DFT results

Zr2Fe in I4/mcm was studied in WC, where its calculated band gap equals 0.0 eV. In experiments on it, the band gap is 0 eV (a metal, no gap). hexagonal NiSb(10-11) on a cubic SiC2N4(110) substrate was studied in r2SCAN+rVV10 with HSE06 band edges (remark: this method failed a lab check: a barrier's change between two metals on one substrate), where its electron barrier equals 3.36 eV and its hole barrier equals 2.20 eV. Within DFT-r2SCAN, amorphous Si78La22 oxynitride with 16% N (remark: a learned potential made the glass) is found to have a static dielectric constant of 8.477. TiMnCrO6 in P312 was studied in SCAN+rVV10 (remark: not the ground state; doubtful: it includes the strain energy of another functional's geometry), where its formation energy equals -2.6 eV/atom. Within DFT-HSE06, VTe3 in P21/c is found to have a calculated band gap of 0.9 eV. CsCd4As3 in R-3m was studied in r2SCAN+rVV10, where its mean Bader charge (Cs) equals 0.73 e, its mean Bader charge (Cd) equals 0.51 e and its mean Bader charge (As) equals -0.93 e. Li2GeS3 in Imm2 was studied in PET-OMAD-S (machine-learned potential), where its volume equals 20 Å³/atom. CoGa3 on Cd2SeTe(001) was studied in r2SCAN with HSE06 band edges (remark: this method failed its lab check), where its hole barrier equals 1.34 eV. thorium nitride bromide in P4/nmm (at 300 K) was studied in r2SCAN+rVV10, where its lattice thermal conductivity (a) equals 11 W/(m K), its lattice thermal conductivity (b) equals 11 W/(m K) and its lattice thermal conductivity (c) equals 1.5 W/(m K). MgZn3S4 in P-43m was studied in r2SCAN shifted to the HSE06 gap, where its onset of direct absorption at 10 per μm equals 4.65 eV, its direct absorption at 589 nm equals 0.00 per μm and its efficiency of an ideal solar cell 0.5 μm thick by direct absorption equals 0.9 %. Within PET-OMat-S (machine-learned potential), BaNiCu in P-6m2 is found to have an elastic constant C44 of 22.36 GPa, a Poisson's ratio (Hill average) of 0.290, a longitudinal speed of sound in a polycrystal of 3.604 km/s, a transverse speed of sound in a polycrystal of 1.960 km/s and an elastic Debye temperature of 227.6 K. Within DFT-r2SCAN, CuMgP2O7 in P-1 is found to have a nearest neighbours (P–O) of 1.51 Å, a nearest neighbours (Cu–O) of 1.89 Å and a nearest neighbours (Mg–O) of 1.99 Å. hexagonal MoS2(0001)/cubic CsPbF3(110) was studied in r2SCAN+rVV10 with HSE06 band edges, where its valence offset (film less substrate) equals -0.873 eV and its conduction offset (film less substrate) equals -2.19 eV. Within r2SCAN shifted to the HSE06 gap, Na2Cu2Zr3S8 in C2/m is found to have a calculated onset above band gap of 0.09 eV, an onset of direct absorption at 10 per μm of 2.74 eV, a direct absorption at 589 nm of 2.3 per μm and an efficiency of an ideal solar cell 0.5 μm thick by direct absorption of 25.9 %. Within DFT-HSE06, Sr3Mn2Cu2Sb4 in P-3m1 is found to have a calculated band gap of 0.5 eV. Within LDA+U+SOC, Mn3WO6 in R-3 (remark: not the ground state) is found to have a largest spin moment on one atom of 4.555 μB and a largest orbital moment on one atom, in size of 0.019 μB. Experiment gives Mn3WO6 (Ni3TeO6-type, R3) an ordered moment of 4.2 μB (for Mn, 5 K, neutron powder diffraction). C16H28O2S2Si4 in P-1 was studied in DFT-HSE06, where its calculated least direct gap equals 4.76 eV and its calculated band gap with spin-orbit coupling equals 4.76 eV. Within DFT-r2SCAN, Ca2Ru2B2C in C2/m (remark: metallic, and in good metals electrons carry most of the heat) is found to have a bulk over shear modulus of 1.85, a longitudinal sound speed of 5.60 km/s, a transverse sound speed of 3.14 km/s, a mean sound speed of 3.49 km/s, a Debye temperature of 415 K and a minimum lattice thermal conductivity of 1.1 W/(m K). Within r2SCAN+rVV10, YAuSnSe3 in Pnma is found to have a mean Bader charge (Y) of 1.95 e, a mean Bader charge (Au) of -0.08 e, a mean Bader charge (Sn) of 0.96 e and a mean Bader charge (Se) of -0.94 e. Ni8ZnSi2 in Immm was studied in DFT-r2SCAN, where its mean Bader basin volume (Ni) equals 11.2 Å³, its mean Bader basin volume (Zn) equals 10.4 Å³ and its mean Bader basin volume (Si) equals 10.4 Å³. Sc4Ru5Ga in P4/mmm was studied in DFT-r2SCAN, where its colour CIELAB (L*) equals 68, its colour CIELAB (a*) equals -1, its colour CIELAB (b*) equals -5 and its colour CIELAB (C*) equals 6. Zr5Sn3Se in P6_3/mcm was studied in DFT-r2SCAN, where its mean on site force constant (Zr) equals 143 N/m, its mean on site force constant (Sn) equals 142 N/m and its mean on site force constant (Se) equals 157 N/m. MgZrWO6 in P42nm was studied in DFT-r2SCAN, where its rms displacement at 298 K (Mg, c) equals 0.066 Å, its rms displacement at 298 K (Mg, perpendicular to c) equals 0.080 Å, its rms displacement at 298 K (Zr, c) equals 0.066 Å, its rms displacement at 298 K (Zr, perpendicular to c) equals 0.090 Å, its rms displacement at 298 K (W, c) equals 0.057 Å and its rms displacement at 298 K (W, perpendicular to c) equals 0.070 Å. Hf3Pd4P4 in Pm was studied in DFT-HSE06, where its calculated band gap with spin-orbit coupling equals 0.00 eV. Within r2SCAN with spin–orbit coupling, Zn(HF)2(AsF6)2 in P-1 is found to have a r2SCAN gap with the coupling of 5.84 eV. An oxygen vacancy in Sr3Sc4O9 in R3 (site 9b at 0.01 0.57 0.03) was studied in DD-RSH-CAM (remark: The perfect crystal gains by a distortion that a defect or a carrier set off in another calculation, so it is probably unstable at 0 K, and these numbers are for the undistorted form), where its transition level above valence band (+2/+1) equals 4.51 eV, its transition level below conduction band (+2/+1) equals 1.75 eV, its transition level above valence band (+1/0) equals 4.98 eV, its transition level below conduction band (+1/0) equals 1.29 eV, its transition level above valence band (0/-1) equals 5.58 eV and its transition level below conduction band (0/-1) equals 0.68 eV. SrAuGe in Pmmm was studied in DFT-r2SCAN, where its formation energy equals -0.7 eV/atom. A neutral selenium vacancy (site 1 of 4) in a sheet of In7GaSe8 (32-atom cell) was studied in DFT-r2SCAN (remark: doubtful), where its electron affinity equals 4.6 eV. SrCaTiO4 in Cmcm was studied in mBJ, where its calculated smallest direct gap equals 2.967 eV. TiIn in Pmma was studied in DFT-r2SCAN, where its volume equals 19 Å³/atom. The 119Sn Mössbauer effect in K2SnTa6Br18 in R-3 was studied in r2SCAN+rVV10, where its isomer shift against CaSnO3 or SnO2 (Sn) equals 4.20 mm/s, its quadrupole splitting (Sn) equals -0.02 mm/s, its field gradient Vzz (Sn) equals 0.21 ×10²¹ V/m² and its field gradient's asymmetry (Sn) equals 0.00. the Mg2Ni2Ga(1 1 1) surface in C2/c (no spin) was studied in DFT-r2SCAN, where its work function equals 3.7 eV.